composition, source, volume of the conventional unit cell [Å³]
"TlBa2Ca2Cu3O9 (tetragonal Tl-1223, P4/mmm, Z = 1)", measured, 235.2
"AgC4O2NH8S (P212121, Z = 4, 90 K, diffraction)", measured, 661.7
"Na2Te (C1, Fm-3m, 12 atoms per cell)", measured, 388.1
"ZnO (P63mc, 4 atoms per cell, 298 K)", measured, 47.09
"NaFePO4F (Pbcn, Z = 8, 293 K, diffraction)", measured, 823.8
"TmIO (P4/nmm, Z = 2, diffraction)", measured, 138.5
"MgTl2H12Se2O14 (P21/c, Z = 2, 295 K, diffraction)", measured, 721.9
"CuGaS2 (chalcopyrite, I-42d, Z = 4)", measured, 299.6
"RbNiF3 (Pm-3m, Z = 1)", measured, 67.62
"Dy4Si2S3O7 (I41/amd, Z = 8, diffraction)", measured, 1863
"Cu2O (cubic, Pn-3m, 6 atoms per cell, 300 K)", measured, 77.85
"Ca2B5H2ClO10 (P1, Z = 1, 297 K, diffraction)", measured, 204.9
"CeCO3F (P-62c, 36 atoms per cell, diffraction)", measured, 428.3
"Li3Pr2B3O9 (P21/c, Z = 4, diffraction)", measured, 703.2
"BaBr2 (Pnma, 12 atoms per cell, quoted from Brackett et al.)", measured, 406.8
"ZnSb2O4 (P42/mbc, Z = 4, powder, 300 K)", measured, 427.9